{"compound": "Zr2Re3Co", "space_group": "R-3m", "method": "r2SCAN meta-GGA", "largest atom-resolved magnetic moment [Bohr magnetons]": 1.64, "μ0M [T]": 0.24, "absolute value of the spin polarization at EF [%]": 12, "energy gain of the FM state over the most stable alternative spin configuration [meV per magnetic atom]": 19.9}
{"compound": "defect chalcopyrite ZnGa2Se4", "method": "PET-OMAD-S (machine-learned potential)", "formation enthalpy [eV/atom]": -0.62}
{"compound": "La2RhSi3", "space_group": "Fmmm", "method": "the RPA on formation and cohesion (on PBEsol's orbitals)", "formation energy in the random phase approximation [eV/atom]": -0.89}
{"compound": "Ag2Mn3Cl8", "space_group": "R-3m", "method": "r²SCAN+U", "theoretical density [g/cc]": 3.59, "formation energy with respect to competing phases [meV/atom]": 10}
{"compound": "α-YSF", "method": "optB86b-vdW", "average volume per atom [Å³/atom]": 16.1, "experiment": "YSF (P63/mmc): volume 19.75 Å³/atom (diffraction)"}
{"compound": "K2Te", "space_group": "Fm-3m", "method": "DFT (PBE)", "average volume per atom [Å³/atom]": 46.5, "experiment": "volume 46.50 Å³/atom (diffraction)"}
{"compound": "LaAuSn", "space_group": "P6_3mc", "method": "r2SCAN meta-GGA", "formation energy with respect to competing phases [meV/atom]": 15, "DOS at the Fermi level [per eV per atom]": 0.07}
{"compound": "Ta2BS2", "space_group": "R-3m", "method": "r²SCAN+rVV10", "net spin moment [μB/atom]": 0.00}
{"compound": "BaMgSn2", "space_group": "Cmcm", "method": "r2SCAN meta-GGA", "net spin moment [μB/atom]": 0.00}
{"compound": "UCo3B2", "space_group": "P6/mmm", "method": "r2SCAN meta-GGA", "modulus of rigidity [GPa]": 135, "E [GPa]": 342}
{"compound": "Na4LiIBr4", "space_group": "Cmc2_1", "method": "DFT (PBE)", "bulk modulus B0 [GPa]": 17}
{"compound": "Th2(CN2)N2", "space_group": "Cmce", "method": "HSE06 hybrid DFT", "calculated minimum direct energy gap [eV]": 3.66}
{"compound": "Ta2AsPO10", "space_group": "C2", "method": "DFT (PBE)", "formation energy referenced to the C2/c phases of TaPO5 and TaAsO5 [meV/atom]": 4.750}
{"compound": "AgSbP2Se6", "space_group": "P-31c", "method": "r2SCAN meta-GGA", "net spin moment [μB/atom]": 0.00}
{"compound": "Pa2GaSb3", "space_group": "P-4m2", "method": "r²SCAN+rVV10", "net spin moment [μB/atom]": 0.00}
{"compound": "MgScS2", "space_group": "R-3m", "method": "r2SCAN meta-GGA", "transparency bandwidth above the lowest plasmon energy [eV]": 0.00, "width of the hyperbolic energy window [eV]": 0.64, "CIELAB chroma C*ab": 14, "L* colour parameter": 39, "CIELAB a*": 11, "b* value": -8}
{"compound": "MgPd2Ag", "space_group": "P4/mmm", "method": "r2SCAN meta-GGA", "average volume per atom [Å³/atom]": 15.8}
{"compound": "Mo2ZnN", "space_group": "P-6m2", "method": "r2SCAN meta-GGA", "bulk modulus B0 [GPa]": 223}
{"compound": "MgAuIn", "space_group": "F-43m", "system": "pH: 7", "method": "a Pourbaix diagram (r²SCAN, with tabulated energies of ions and oxides)", "thermodynamic driving force for aqueous decomposition at pH 7 and a potential of 1.23 V [eV/atom]": 3.23, "mole fraction of constituent elements other than O and H leached or evolved as gas at 1.23 V, pH 7 [%]": 33, "Pilling–Bedworth ratio for the O-containing solids formed at pH 7 and 1.23 V": 0.9}
{"compound": "LiPSe2", "space_group": "Cc", "method": "r2SCAN meta-GGA", "theoretical density [g/cc]": 3.71, "cohesive energy of the solid [eV/atom]": 3.10}
{"compound": "SrAu2Be2", "space_group": "I4/mmm", "method": "r2SCAN meta-GGA", "calculated band-gap energy [eV]": 0.00}
{"compound": "KAu3Sn2", "space_group": "C2/c", "method": "r2SCAN meta-GGA", "formation enthalpy [eV/atom]": -0.22}
{"compound": "Cs2MgGeCl6", "space_group": "Fm-3m", "method": "time-dependent LDA", "main peak position of the TDDFT energy-loss function [eV]": 21.2}
{"compound": "Li9Fe2Pd9", "space_group": "P4mm", "method": "r2SCAN meta-GGA", "remark": "the magnetic order is undecided", "largest atom-resolved magnetic moment [Bohr magnetons]": 3.21, "μ0M [T]": 0.30, "absolute value of the spin polarization at EF [%]": 38, "energy gain of the FM state over the most stable alternative spin configuration [meV per magnetic atom]": 1}
{"compound": "CaCdF4", "space_group": "P4/mmm", "method": "r2SCAN meta-GGA", "theoretical density [g/cc]": 4.78, "formation energy with respect to competing phases [meV/atom]": 2, "cohesive energy of the solid [eV/atom]": 4.48}
{"compound": "YTi3N4", "space_group": "Pm-3m", "method": "DFT (PBEsol)", "density of states N(E) averaged over approximately EF ± 0.4 eV [states/eV per atom]": 0.402, "Voigt–Reuss–Hill shear modulus [GPa]": 170.4, "Young's modulus E in the Hill approximation [GPa]": 416.1, "maximum zone-centre phonon frequency ω_max of the modelled cell [1/cm]": 704.2, "formation energy referenced to the Fm-3m phases of YN and TiN [meV/atom]": 229.1, "Hill-averaged Poisson ratio": 0.221}
{"compound": "Si2GeSn", "space_group": "Pmm2", "system": "+1.5% biaxial strain in the (001) plane", "method": "PET-OMAD-S (machine-learned potential)", "lowest q = 0 optical phonon frequency ν_opt (minus sign if imaginary) [1/cm]": 73.09}
{"compound": "α-Ti", "space_group": "P63/mmc", "system": "+3% biaxial strain in the (0001) plane", "method": "GFN1-xTB (tight binding)", "average volume per atom [Å³/atom]": 18.9, "experiment": "unstrained Ti (P63/mmc): volume 17.66 Å³/atom (diffraction)"}
{"compound": "Th3O4NF", "space_group": "P3m1", "system": "(11-20) slab", "method": "DD-RSH-CAM, with the vacuum from r²SCAN", "surface DD-RSH-CAM ionization potential [eV]": 4.82, "surface electron affinity χ calculated with DD-RSH-CAM [eV]": -0.43}
{"compound": "LiCrVCl6", "space_group": "P-31c", "method": "DFT (PBE)", "largest atom-resolved magnetic moment [Bohr magnetons]": 3.13, "μ0M [T]": 0.39, "energy gain of the FM state over the most stable alternative spin configuration [meV per magnetic atom]": 37}
{"compound": "KWO2N", "space_group": "P4mm", "method": "r2SCAN meta-GGA", "average volume per atom [Å³/atom]": 14.7}
{"compound": "BaSrS4", "space_group": "C2/m", "method": "r²SCAN+rVV10", "average volume per atom [Å³/atom]": 27.9}